Computed values

* Cr2WSe5 (P63): r²SCAN+rVV10 formation energy -0.69 eV/atom
* tetragonal aluminum antimonide (P4$_{2}$/mnm), temp. 300 K: r²SCAN+rVV10 κ$_{L}$ ∥ a (within one 100 nm grain) 7.2 W/mK, phonon thermal conductivity in the b direction inside one 100 nm grain 7.2 W/mK, lattice thermal conductivity κ$_{L}$ of an individual 100 nm crystallite along the c axis 10 W/mK
* tetragonal Hf1 Mg1 Pd4 Zn2 (P4/mmm): r2SCAN ω$_{p}$ 5.67 eV, r.m.s. Fermi speed 6.69 ×10⁵ m/s, ρ$_{0}$ × λ 11.1 ×10⁻¹⁶ Ω m², minimum plasma energy ħω_p 3.97 eV, Drude plasma energy (maximum over directions) 6.35 eV, ρ$_{0λ}$ along the best axis 8.88 ×10⁻¹⁶ Ω m²
* Hf–O glass (33.3 at.% Hf and 66.7 at.% O), H$_{\mathrm{i}}$ defect, averaged over sites: HSE06 (remark: this method missed its lab check; a learned potential made the glass; only 1 of 11 sites gave a value) 0 → +1 charge transition level above the valence band top, atoms fixed in the relaxed structure of charge state 0 3.47 eV, vertical trap depth below the conduction band edge for q = 0 → +1 2.29 eV
* kyanite (Al$_{2}$SiO$_{5}$): r2SCAN V/N 9.2 Å³ per atom [experiment: volume = 9.17 Å³/atom (diffraction)]
* tetragonal Au1 Ga4 Ru2 (I4/mmm): PBEsol lowest ω$_{opt}$(Γ) (< 0 if imaginary) 28.24 cm-1
* monoclinic Al2 Ga1 N3 (Cc): r2SCAN average frequency weighted by the Ga partial VDOS 243 cm-1, average frequency weighted by the Al partial VDOS 439 cm-1, average frequency weighted by the N partial VDOS 617 cm-1
* tetragonal As1 Bi1 O1 Sr4 (I4mm): r²SCAN+rVV10 shifted to the HSE06 gap calculated E$_{onset}$ − E$_{g}$ 0.07 eV, photon energy hν at the 10 per micron onset of direct absorption 2.31 eV, direct contribution to the absorption coefficient at 589 nm 6.5 per μm, η$_{max}$ of an ideal 0.5 μm thick solar cell (direct transitions only) 26.7 %
* Y4AsP2Se (P2/m): rev-vdW-DF2 V/N 23.3 Å³ per atom
* orthorhombic Al1 Sr1 Zn1 (Cmce): r2SCAN reflectance dip wavelength 480 nm, reflectivity at the dip 23 %
* YMn6Sn6 (P6/mmm): r2SCAN magnitude of m$_{s}$(Y) with SOC 0.25 μ_B, magnitude of m$_{s}$(Mn) with SOC 3.71 μ_B, total spin magnetic moment with spin-orbit coupling 20.54 μB per formula unit
* monoclinic Ag2 Al4 Ga5 (C2/m): r2SCAN V/N 17.5 Å³ per atom